DFT results

crystal, space group, case, method, remark, result, expt.
MnIr2Te6, No. 12, -, r²SCAN, -, DOS(E_F) 0.38 per eV per atom, -
TiAl3-type VPt3, -, -, r2SCAN+rVV10, -, volume per atom 14.6 Å3/atom, volume = 14.58 Å³/atom (diffraction)
HgF2, No. 225, -, HSE, -, calculated E_gap 2.90 eV, -
TlCdZrF7, Cmcm, -, r²SCAN, has imaginary modes, most negative phonon frequency -44 1/cm; max. phonon frequency 593 1/cm; highest long-wavelength LO phonon frequency ω_LO 592 1/cm, -
Ni6AlSb, P4/mmm, -, r²SCAN, -, 3d-projected local density of states at the Fermi level per eV per nickel atom 0.78; 3p-projected local density of states at the Fermi level per eV per aluminum atom 0.055; 5s-projected local density of states at the Fermi level per eV per antimony atom 0.002; 5p-projected local density of states at the Fermi level per eV per antimony atom 0.12, -
IrZn3, No. 139, -, r²SCAN, -, width of the hyperbolic frequency range 0.00 eV; average interband ε₂ between 800 and 2500 nm 31, -
ScNbGe, No. 129, -, r²SCAN, -, Nb–Nb nearest-neighbor distance 2.76 Å; minimum niobium–germanium bond distance d_min 2.77 Å; minimum scandium–germanium bond distance d_min 2.85 Å, -
MgIn2S4, Fd-3m, "Mg vacancy, in the growth that favours it most", r2SCAN with HSE06 band edges, further charges may be stable, formation energy at the VBM for charge state +4 -2.30 eV; formation energy at the VBM for charge state +2 -0.67 eV; formation energy at the VBM for charge state +1 0.98 eV; formation energy at the VBM for charge state 0 2.29 eV; formation energy at the VBM for charge state -2 3.87 eV, -
Ga(NH3)2Cl3, No. 12, -, r2SCAN+rVV10, -, gallium 4s occupation number per atom 0.7; VBM-referenced center of mass of the occupied Ga 4s partial DOS -6.79 eV; gallium 4p occupation number per atom 0.9; VBM-referenced center of mass of the occupied Ga 4p partial DOS -3.19 eV; nitrogen 2p occupation number per atom 4.2; VBM-referenced center of mass of the occupied N 2p partial DOS -5.79 eV, -
SrAlSiH, P3m1, -, r²SCAN, -, mean Bader charge on strontium atoms 1.42 e; mean Bader charge on aluminum atoms 1.85 e; mean Bader charge on silicon atoms -2.43 e; mean Bader charge on hydrogen atoms -0.85 e, -
Rh3Co, Pm-3m, -, PBEsol+DMFT, -, largest local d moment surviving at long times in the paramagnet 0.757 Bohr magnetons; maximum instantaneous local moment of a d shell 1.668 Bohr magnetons; quasiparticle mass renormalization 1.560, -
TiAg5, No. 65, constrained to the MnAg5 lattice, HSE, -, D(E) averaged from about 0.2 eV below to about 0.2 eV above E_F 0.301 states/eV per atom; spin polarisation of the electronic states near the Fermi level -9.05 %; max. atomic spin moment m_s 1.489 Bohr magnetons, -
AgScS2, No. 160, -, r²SCAN, elastically unstable, mass density 4.61 g/cm3, -
In2AlP3, I-4m2, -, r²SCAN, -, maximum Pockels coefficient r_max 2.03 pm/V; maximum electro-optic figure of merit n³r 52.3 pm/V; largest n³r divided by the dielectric constant along the field 4.58 pm/V, -
K3NaSn3Se8, No. 125, -, AM05, -, formation energy per atom -0.76 eV/atom, -
Cd(BrO3)2·2H2O, No. 19, -, HSE, -, calculated E_gap 5.90 eV, -
Fe3Ir2PdNi6, Pmm2, -, PET-OMat-S (machine-learned potential), -, formation energy per atom -0.06 eV/atom, -
NaSrAlH6, No. 216, -, GGA-PBEsol, without LO-TO splitting, top zone-centre optical mode 1508 1/cm, -
polar orthorhombic ZrO2, -, Ru substitutional on Zr (Ru_Zr), r2SCAN with HSE06 band edges, -, unpaired electron count at charge -2 0.00; unpaired electron count at charge -4 0.00, -
K4ICl3, No. 65, -, r2SCAN+rVV10, -, mean K Bader volume 21.9 Å^3; mean I Bader volume 56.2 Å^3; mean Cl Bader volume 41.1 Å^3, -
MnPtIrO6, No. 163, -, r2SCAN+U, -, minimum iridium–oxygen bond distance d_min 1.95 Å; minimum platinum–oxygen bond distance d_min 2.00 Å; minimum manganese–oxygen bond distance d_min 2.12 Å, -
Ba2IrNbO6, Fm-3m, -, r²SCAN, -, max. phonon frequency 772 1/cm; centroid of the phonon DOS 320 1/cm; θ_D (from mean phonon frequency) 613 K; largest phonon band gap 99 1/cm; zero-point energy 59.5 meV/atom; specific heat at constant volume at 298 K 0.304 J/(g K), -
KGd2CuS4, No. 63, -, r²SCAN, -, formation energy per atom -1.90 eV/atom, -
Sr5Pd2Ga, No. 140, -, r²SCAN, -, mean Sr Bader volume 24.4 Å^3; mean Pd Bader volume 38.8 Å^3; mean Ga Bader volume 61.0 Å^3, -
c-BN, -, C-S pair (C_B–S_N), HSE, C_B–S_N can rearrange into a lower defect, pair binding energy for Fermi level at the valence band maximum (positive means attraction) -0.57 eV; pair binding energy for Fermi level in the middle of the gap (positive means attraction) -0.56 eV, -
SrxCa1−xV3O7 (x = 0.375), No. 62, random alloy, r2SCAN+U, -, mean absolute spin magnetic moment within V atomic spheres 0.70 Bohr magnetons, -
1L-GaGeTe/1L-PbI2, -, -, r2SCAN+rVV10 with HSE06 band edges, this method failed a lab check: barrier for holes, valence-band offset (PbI2 minus GaGeTe) -1.488 eV, -
TiNiC2, P4/nmm, -, PET-OMat-S (machine-learned potential), -, B_0 203 GPa, -
AgSb4Te7, P-3m1, -, r2SCAN+rVV10, -, volume per atom 31.2 Å3/atom, -
La24In7SbO48, No. 1, spin-restricted, r2SCANh, -, calculated E_gap 2.80 eV, -
Sr2CrOsO6, No. 148, -, r2SCAN+U, -, max. phonon frequency 818 1/cm; centroid of the phonon DOS 330 1/cm; θ_D (from mean phonon frequency) 634 K; largest phonon band gap 142 1/cm; zero-point energy 61.4 meV/atom; specific heat at constant volume at 298 K 0.384 J/(g K), -
Na3Pt10Si5, No. 155, "Au substitutional on Pt (Au_Pt) (site 1 of 3), substitution level 1/20", rVV10, -, energy of substitution 0.35 eV, -